[r²SCAN] RbCuHgF6 (#74): volumetric mass density = 5.55 g cm⁻³, energy relative to competing phases = -14 meV/atom, cohesive energy = 3.17 eV per atom
[r²SCAN] CsTl4F5 (#82): volumetric mass density = 7.48 g cm⁻³, cohesive energy = 3.39 eV per atom
[r²SCAN] LiSc2CF3 (#194): volumetric mass density = 3.36 g cm⁻³, cohesive energy = 5.65 eV per atom
[r²SCANh] CaYH5 (#123): volumetric mass density = 3.03 g cm⁻³, energy relative to competing phases = 61 meV/atom
[rev-vdW-DF2] KNaZn2P2 (Pmma): volumetric mass density = 3.16 g cm⁻³, energy relative to competing phases = 17 meV/atom
[r²SCAN] Hf3TaC4 (#166): volumetric mass density = 13.11 g cm⁻³, cohesive energy = 8.20 eV per atom, N(EF) = 0.20 per eV per atom
[r²SCAN] LuTaO4 (P21): volumetric mass density = 10.04 g cm⁻³, cohesive energy = 7.41 eV per atom [experimental value: LuTaO4 (phase not stated): density 9.75 g/cm³]
[r²SCAN] Na2Zn2Si2O7 (#5): volumetric mass density = 3.46 g cm⁻³, energy relative to competing phases = 33 meV/atom, cohesive energy = 5.02 eV per atom
[r²SCAN+rVV10] Cs2RbHgH4F (I4/mcm): volumetric mass density = 4.83 g cm⁻³, energy relative to competing phases = 20 meV/atom, cohesive energy = 2.29 eV per atom
[HSEsol] AgBiSn2Se4 (#10): volumetric mass density = 7.22 g cm⁻³, energy relative to competing phases = 46 meV/atom
[r²SCAN] YCo2Ni (R-3m): volumetric mass density = 7.65 g cm⁻³, energy relative to competing phases = 32 meV/atom, cohesive energy = 4.73 eV per atom, N(EF) = 0.50 per eV per atom
[r²SCAN] Sr4AgPSe2 (#65): volumetric mass density = 4.23 g cm⁻³, energy relative to competing phases = 73 meV/atom, cohesive energy = 3.87 eV per atom
[r²SCAN+rVV10] K35PtF39 (P4/m), no spin: volumetric mass density = 2.63 g cm⁻³, cohesive energy = 3.84 eV per atom
[PBE] NaZnBi (#129): volumetric mass density = 6.13 g cm⁻³, energy relative to competing phases = 8 meV/atom, cohesive energy = 1.78 eV per atom, N(EF) = 0.18 per eV per atom
[r²SCAN] MnP-type platinum silicide: volumetric mass density = 12.29 g cm⁻³, energy relative to competing phases = -32 meV/atom, cohesive energy = 5.86 eV per atom, N(EF) = 0.22 per eV per atom [experimental value: density 12.4 g/cm³ (300 K)]
[r²SCAN+rVV10] Pt2H (#8), nonmagnetic calculation: volumetric mass density = 18.16 g cm⁻³, cohesive energy = 4.80 eV per atom, N(EF) = 0.633 per eV per atom
[r²SCAN] CsPd3Tl5 (#191): volumetric mass density = 9.17 g cm⁻³, cohesive energy = 2.82 eV per atom, N(EF) = 0.46 per eV per atom
[r²SCAN] Li6BeN3 (#166): volumetric mass density = 1.65 g cm⁻³, cohesive energy = 3.28 eV per atom, N(EF) = 0.09 per eV per atom
[r²SCAN+U] Cs2Ra2V3F12 (R-3): volumetric mass density = 5.49 g cm⁻³, energy relative to competing phases = 56 meV/atom
[r²SCAN] Na2CaH4 (#65): volumetric mass density = 1.48 g cm⁻³, energy relative to competing phases = 126 meV/atom
[r²SCAN] Hf2MoIn (#225): volumetric mass density = 11.97 g cm⁻³, cohesive energy = 5.34 eV per atom, N(EF) = 0.52 per eV per atom
[r²SCAN] HfFe2Si2 (#57): volumetric mass density = 8.75 g cm⁻³, energy relative to competing phases = -15 meV/atom, cohesive energy = 5.54 eV per atom, N(EF) = 0.49 per eV per atom
[PBE] CaTaB4 (P6/mmm): volumetric mass density = 7.02 g cm⁻³, energy relative to competing phases = -14 meV/atom, cohesive energy = 6.39 eV per atom, N(EF) = 0.31 per eV per atom
[PBEsol] tetragonal TaRu: volumetric mass density = 15.12 g cm⁻³, average nearest-neighbor distance = 2.727 Å, a-axis length = 3.029 Å, length of lattice vector c = 3.376 Å, mean Ta-site bond distance (CN = 14) = 2.906 Å [experimental value: density 14.83 g/cm³ (L1_0), a = 3.155, c = 3.206 Å (diffraction)]
[r²SCAN] NaNb3B8 (#69): volumetric mass density = 5.77 g cm⁻³, cohesive energy = 6.40 eV per atom, N(EF) = 0.14 per eV per atom
[PBE] GaSBr (#173): volumetric mass density = 2.72 g cm⁻³, energy relative to competing phases = -36 meV/atom, cohesive energy = 3.13 eV per atom
[r²SCAN] Er2MgGe2 (P4/mbm): volumetric mass density = 7.75 g cm⁻³, energy relative to competing phases = -25 meV/atom, N(EF) = 0.24 per eV per atom
[r²SCAN+rVV10] BaPd2As2 (P4/mmm): volumetric mass density = 7.62 g cm⁻³, energy relative to competing phases = 12 meV/atom, cohesive energy = 4.30 eV per atom, N(EF) = 0.28 per eV per atom
[r²SCAN] TiFeCoGe (#129), nonmagnetic calculation: volumetric mass density = 8.23 g cm⁻³, cohesive energy = 4.79 eV per atom, N(EF) = 0.58 per eV per atom
[r²SCAN+rVV10] Sr2CaBr6 (#60): volumetric mass density = 3.64 g cm⁻³, cohesive energy = 4.00 eV per atom
[r²SCAN+rVV10] BiMnTe2I (R3m): volumetric mass density = 6.55 g cm⁻³, energy relative to competing phases = 18 meV/atom, cohesive energy = 2.96 eV per atom
[r²SCAN] KPt2Al2 (#139): volumetric mass density = 8.12 g cm⁻³, energy relative to competing phases = 202 meV/atom, cohesive energy = 4.57 eV per atom, N(EF) = 0.40 per eV per atom